Computed values

rhombohedral IrAuSe2 in No. 166; r2SCAN + SOC (remark: The undoped crystal's own electrons and holes change the coefficient by 10 μV/K or more up to 10¹⁸ per cm³ at 600 K and up to 10¹⁹ at 900 K, and the second set's often at heavier doping and lower temperature too. Those values, of which some even have their sign reversed, hang on the gap, and on giving electrons and holes the same relaxation time. r2SCAN usually makes a gap too narrow. HSE06 gives these bands a gap of 1.40 eV); undoped Seebeck coefficient (600 K) -382 μV/K; undoped Seebeck coefficient (900 K) -282 μV/K
monoclinic BiTlRb2Br6 in No. 14; r2SCAN+rVV10; field gradient Vzz (Bi) 2.91 ×10²¹ V/m²; field gradient's asymmetry (Bi) 0.70; quadrupole coupling size (Bi) 29.7 MHz; highest NQR line (Bi) 4.75 MHz
cubic perovskite FeSrO3; WC; density of states within about 0.2 eV of the Fermi level 0.209 states/eV per atom; spin polarisation near the Fermi level -26.96 %; largest spin moment on one atom 2.902 μB [lab value: ordered moment 2.96 μB (for Fe, at 2 K, by neutron diffraction, on a single crystal)]
tetragonal GeRe2O6 in No. 136; r²SCAN; net moment 0.0 μB per atom